Calculated properties

r2SCAN meta-GGA gives a self-trapped electron polaron in CaIr₂P₂ (P3₂21) (remark: no self-trapped carrier was found) a trapping energy of 0.00 eV.

r2SCAN+rVV10 gives La₅RhTe₄ (I4/mmm) a nearest neighbours (La–Rh) of 2.66 Å and a nearest neighbours (La–Te) of 3.22 Å.

HSE06+D3(BJ) gives ordered Ge₀.₅Si₀.₅C (P6̄m2) (+1% [112̄0] uniaxial strain, lateral dimensions fixed) a computed band gap of 2.04 eV.

r2SCAN meta-GGA predicts that Ag₄ZnAl₂ (R3̄m) has a unscreened plasma energy of free electrons of 7.87 eV, a least unscreened plasma energy over polarisations of 7.37 eV, a plasmonic quality −ε1/ε2 at 633 nm of 1.5, a sunlight absorbed by an opaque piece of 22 %, a daylight through a 10 nm film of 37 % and a width of hyperbolic range of 0.00 eV.

r2SCAN meta-GGA predicts that Hf₂CSb (R3̄m) has an interband ε2 (0.5 eV) of 42, an interband ε2 (0.75 eV) of 40, an interband ε2 (1 eV) of 36, an interband ε2 (1.25 eV) of 24, an interband ε2 (1.5 eV) of 14 and an interband ε2 (2 eV) of 13.

HSE06+D3(BJ) gives Bi2OSF2 (Pmc21) a computed widest gap near the Fermi level of 3.301 eV and a computed gap between filled and empty levels of 3.301 eV.

r2SCAN+rVV10 predicts that the (110) surface of Cs2AgBi (Cmcm) has a surface energy of 0.34 J/m2.

r2SCAN meta-GGA predicts that CaY₂Cu₆ (P6/mmm) has a states at the Fermi level of 0.55 per eV per atom.

PET-OMAD-S (machine-learned potential) gives TiGeO₄ (I4̄m2) a transverse speed of sound in a polycrystal of 3.831 km/s and an elastic Debye temperature of 575.1 K.

HSE06 hybrid DFT predicts that AgCu₂GaTe₄ (I4̄2m) ((001)-plane biaxial strain: -1%) has a computed band gap of 0.00 eV.

r2SCAN+rVV10 shifted to the HSE06 gap predicts that La₂SnBr₈ (C2/m) has a refractive index at long wavelengths of 2.12, an electronic permittivity of 4.47, a refractive index at 589 nm of 2.21, a birefringence at long wavelengths of 0.149, a birefringence at 589 nm of 0.184 and a Abbe number of 15.

mBEEF gives AuAg2Te2 (C2/m) a density of states within about 0.2 eV of the Fermi level of 0.254 states/eV per atom.

r2SCAN+U+rVV10 gives TiOCl (Pmmn) a field gradient Vzz (Ti) of 1.94 ×10²¹ V/m², a field gradient's asymmetry (Ti) of 0.96, a quadrupole coupling size (Ti) of 11.6 MHz, a highest NQR line (Ti) of 2.24 MHz, a field gradient Vzz (O) of -1.70 ×10²¹ V/m² and a field gradient's asymmetry (O) of 0.24.

mBEEF gives KBe₂BO₃F₂ (R32) a volume of 11.9 Å³/atom. Experimentally, KBe2BO3F2 (R32) has a volume of 11.78 Å³/atom (diffraction).

r2SCAN+U gives double perovskite La₂NiRuO₆ an energy of formation of -2.60 eV/atom.

HSE06 with spin–orbit coupling gives hole transport in CuIn₃P₂Te₂ (P4̄m2) a highest power factor over relaxation time (300 K) of 5.7 ×10¹⁰ W/(m K² s), a highest power factor over relaxation time (600 K) of 20 ×10¹⁰ W/(m K² s) and a highest power factor over relaxation time (900 K) of 37 ×10¹⁰ W/(m K² s).